First-principles data

According to r2SCAN+rVV10, monoclinic Sr2GaOsO6 (space group C2, No. 5) has a formation energy of -2.4 eV per atom. According to DFT-PBEsol, NaW2O6 (space group I4/mmm) has a formation energy of -2.2 eV per atom. According to DFT-r2SCAN, BaSrTiSnO6 (space group Pmmm) (remark: doubtful: it includes the strain energy of another functional's geometry) has a formation energy of -3.0 eV per atom. In the lab, CoSO4·H2O (C2/c) shows a formation enthalpy of -1199 kJ/mol for CoH2SO5 (298.15 K, compiled experimental value). At the DFT-r2SCAN level, cobaltkieserite (CoSO4·H2O) shows a formation energy of -1.3 eV per atom. Experiment gives HfPt (phase not stated) a formation enthalpy of -226.7 kJ/mol (crystal structure not reported). At the DFT-PBE level, orthorhombic HfPt (space group Pmma, No. 51) shows a formation energy of -1.0 eV per atom. According to r2SCAN+rVV10, trigonal BaGe2S5 (space group P31m, No. 157) has a formation energy of -1.0 eV per atom. According to DFT-r2SCAN, Li2PdO3 (space group C2/m) has a formation energy of -1.5 eV per atom. At the r2SCAN+rVV10 level, rhombohedral PbEu2I6 (space group R-3m, No. 166) shows a formation energy of -1.5 eV per atom. According to HSEsol, monoclinic CuB2PS6 (space group C2, No. 5) has a formation energy of -0.4 eV per atom. At the DFT-r2SCAN level, Hf2Zr3Cu3 (space group P63/mcm) shows a formation energy of 0.0 eV per atom. According to DFT-PBEsol, trigonal ordered AlAs0.5Sb0.5 (space group P3m1, No. 156) (remark: doubtful: it includes the strain energy of another functional's geometry) has a formation energy of -0.2 eV per atom. According to r2SCAN+U, tetragonal MnPdF6 (space group I4/m, No. 87) has a formation energy of -2.1 eV per atom.